First-principles data

Sr3Zn8 in Immm; r2SCAN; imaginary part of the dielectric constant due to interband transitions at 0.5 eV 83; imaginary part of the dielectric constant due to interband transitions at 0.75 eV 48; imaginary part of the dielectric constant due to interband transitions at 1 eV 33; imaginary part of the dielectric constant due to interband transitions at 1.25 eV 25; imaginary part of the dielectric constant due to interband transitions at 1.5 eV 21; imaginary part of the dielectric constant due to interband transitions at 2 eV 9.0
monoclinic zirconia in P21/c, Ta–Ge defect pair (Ta_Zr–Ge_Zr); r2SCAN; (+2/+1) charge transition level above the VBM -0.26 eV; (+1/-1) charge transition level above the VBM 2.91 eV
calcium titanium oxide (Ca4TiO5) in P1; r2SCAN+U; largest atomic magnetic moment 1.25 Bohr magnetons; magnetization 0.02 T
half-Heusler ThNiSn, electrons; HSE06+SOC; peak relaxation-time-normalized power factor at room temperature 22 ×10¹⁰ W/(m K² s); peak relaxation-time-normalized power factor at 600 K 50 ×10¹⁰ W/(m K² s); peak relaxation-time-normalized power factor at 900 K 79 ×10¹⁰ W/(m K² s)
AgAlSe2 in P-4m2; r2SCAN (remark: doubtful); c-axis phonon thermal conductivity κ_ph at room temperature 1.129 W m-1 K-1
Ti3TaCo4 in R-3m; EAM (force field) (remark: without LO-TO splitting); top zone-centre optical mode 274 1/cm
hafnium zirconium oxide (Hf3Zr9O4) in R32; Ziman's formula (on r2SCAN's electron-phonon coupling, with PBEsol's spin-orbit correction); temperature coefficient of the phonon-limited resistivity at room temperature (r2SCAN, with any spin-orbit correction) 0.369 % per K
Pm-3m HoHg(100) on Fm-3m HoS(100); r2SCAN+rVV10; work of separation 1.42 J m⁻²; shortest nearest-neighbor distance across the interface 2.72 angstrom; work function difference (film minus the substrate) 0.99 eV
intermetallic Sc4PdGa3 in P4/mmm; r2SCAN; unscreened free-carrier plasma energy ħω_p 3.34 eV; minimum unscreened ħω_p over polarizations 2.34 eV; first (lowest) plasmon energy 13.76 eV; plasmonic FOM (−Re ε/Im ε) at 633 nm 0.05; α_s (opaque sample) 42 %; visible light transmission (VLT) through a 10 nm film 22 %
intermetallic SrRu3Sn6 in Cmcm; r2SCAN; average net Bader charge per Sr atom 1.41 e; average net Bader charge per Ru atom -0.73 e; average net Bader charge per Sn atom 0.13 e
zinc molybdenum oxide (ZnMo2O7) in P21, electrons; r2SCAN+SOC (remark: The electrons are so heavy that they may hop rather than move in bands, which the calculation assumes); peak relaxation-time-normalized power factor at room temperature 5.6 ×10¹⁰ W/(m K² s); peak relaxation-time-normalized power factor at 600 K 9.3 ×10¹⁰ W/(m K² s); peak relaxation-time-normalized power factor at 900 K 10 ×10¹⁰ W/(m K² s)
C16H12FeN8 in C2/c; HSE06; computed smallest direct gap 3.38 eV; computed E_g (with SOC) 3.38 eV
trigonal cesium antimony chloride in P321; PBE0; ΔE_f -1.52 eV per atom
Ta2Ni3S8 in Pbam, W on Ta's site; r2SCAN with HSE06 band edges (remark: further charges may be stable); (+1/0) charge transition level above the VBM 0.97 eV; donor ionization energy (+1/0) 0.11 eV
TlTaSi3O9 in P-6c2; r2SCAN; silicon 3p occupation number per atom 0.9; centroid of the occupied Si 3p PDOS (E_VBM = 0) -4.59 eV; oxygen 2p occupation number per atom 5.1; centroid of the occupied O 2p PDOS (E_VBM = 0) -2.80 eV
NaY(SeO3)2 in Pna21; r2SCAN; electron effective mass 3.10 m_e
intermetallic Pu4Fe3Al16 in P4/mmm; r2SCAN; DOS at E_F with SOC 0.63 per eV per atom
keatite (silica); PBEsol; electron effective mass 0.54 m_e; vs expt.: SiO2 (amorphous): electron mass = 0.5 m_e (film, tunnelling effective mass, thermally grown thin oxide, Fowler-Nordheim tunnelling)
Sb2OS2 (antimony oxysulfide) in C2/m; r2SCAN; crystal density 4.706 g/cm^3; average distance from each atom to its closest neighbor 2.284 angstrom; lattice constant a 11.23 angstrom; cell parameter along the b axis 4.051 angstrom; c 10.24 angstrom; lattice parameter β (conventional cell) 101.4 degrees; vs expt.: density = 4.68 g/cm³ (kermesite)
CuSeO3 (copper selenite) in P-1; LDA+U (remark: not the ground state); magnetic moment 0.20 μB/atom; vs expt.: CuSeO3 (Pnma): saturation moment per atom = 0.14 μB (powder, magnetometry)
strontium chromium osmium oxide (SrCrOsO6) in P312; r2SCAN+SOC; orbital contribution to the Cr magnetic moment with spins oriented along the c axis -0.109 Bohr magnetons; orbital contribution to the Os magnetic moment with spins oriented along the c axis -0.099 Bohr magnetons; Cr orbital magnetic moment (spin quantization axis along [1 −1 0]) -0.056 Bohr magnetons; Os orbital magnetic moment (spin quantization axis along [1 −1 0]) -0.151 Bohr magnetons
Sc4PS3 in Cmmm; r2SCAN; ΔE_f -2.05 eV per atom
Ca2AcUS6 in R3; r2SCAN+rVV10; effective mass of conduction electrons within the a–b plane 9.0 m_e
lutetium indium vanadium oxide (LuInV2O8) in I-4m2; r2SCAN+D3(BJ)-ATM; ΔE_f -2.74 eV per atom